Simulation summary

Q: What does r²SCAN give for MnCu6Al in No. 187?
A: The states at the Fermi level is 0.30 per eV per atom.

Q: What does r²SCAN give for Hf5Cu3 in No. 123?
A: The colour CIELAB (L*) is 77, the colour CIELAB (a*) is -4, the colour CIELAB (b*) is -2 and the colour CIELAB (C*) is 5.

Q: What does PBEsol give for MnCuFe8Pd4Ni2 in No. 139 (remark: doubtful)?
A: The density of states within about 0.4 eV of the Fermi level is 0.939 states/eV per atom and the largest spin moment on one atom is 2.734 μB.

Q: What does r²SCAN give for Sc2Ni3Pd3 in Pmmm?
A: The states at the Fermi level is 0.78 per eV per atom.

Q: What does r2SCAN+rVV10 give for NaCu2TaSe4 in No. 111?
A: The quadrupole coupling size (Cu) is 6.58 MHz, the highest NQR line (Cu) is 3.59 MHz, the field gradient Vzz (Ta) is 10.4 ×10²¹ V/m², the field gradient's asymmetry (Ta) is 0.00, the quadrupole coupling size (Ta) is 797 MHz and the highest NQR line (Ta) is 171 MHz.

Q: What does HSE06 give for TlMn3I8 in No. 166?
A: The sizes of the largest moments within atomic spheres (Mn) is 4.63 μB and the sizes of the largest moments within atomic spheres (Tl) is 0.12 μB.

Q: What does r²SCAN give for the complex formed by a substitutional germanium impurity at the gallium site and a native oxygen interstitial (Ge_Ga–O_i) in monoclinic gallium sesquioxide?
A: The binding energy (positive if they attract) (Ge_Ga(+1) + O_i(+1) → Ge_Ga–O_i(+2)) is -0.56 eV, the binding energy (positive if they attract) (Ge_Ga(+1) + O_i(0) → Ge_Ga–O_i(+1)) is -0.04 eV and the binding energy (positive if they attract) (Ge_Ga(+1) + O_i(-2) → Ge_Ga–O_i(-1)) is 1.16 eV.

Task: estimate the phonons alone in r2SCAN, at 300 K result for V2B3 in No. 63.
Answer: mean free path of electrons at 300 K in r2SCAN 8.6 nm

Q: What does r²SCAN give for Ca2Ni3PtP4 in No. 115?
A: The states at the Fermi level per eV per atom of its element (Ca 3d) is 0.20, the states at the Fermi level per eV per atom of its element (Ni 3d) is 0.65, the states at the Fermi level per eV per atom of its element (Pt 5d) is 0.58 and the states at the Fermi level per eV per atom of its element (P 3p) is 0.34.

Experiment gives Ga(IO3)3 (P63) an optical gap of 3.94 eV (at an unstated temperature, by optical measurement).
Q: What does HSE06 give for gallium(III) iodate (Ga(IO3)3) in No. 173?
A: The theoretical band gap is 4.91 eV.

Q: What does HSE06 + spin-orbit coupling give for electrons in the conduction band of 3R-molybdenum(IV) selenide in No. 160?
A: The Seebeck coefficient at 300 K (doping 1e+18 per cm³) is -574 μV/K, the Seebeck coefficient at 300 K (doping 1e+19 per cm³) is -379 μV/K, the Seebeck coefficient at 300 K (doping 1e+20 per cm³) is -208 μV/K and the Seebeck coefficient at 300 K (doping 1e+21 per cm³) is -84 μV/K.

Q: What does r²SCAN give for TiWN2 in P4/mmm?
A: The density is 11.01 g/cm³, the cohesive energy is 6.45 eV/atom and the states at Fermi level is 0.50 per eV per atom.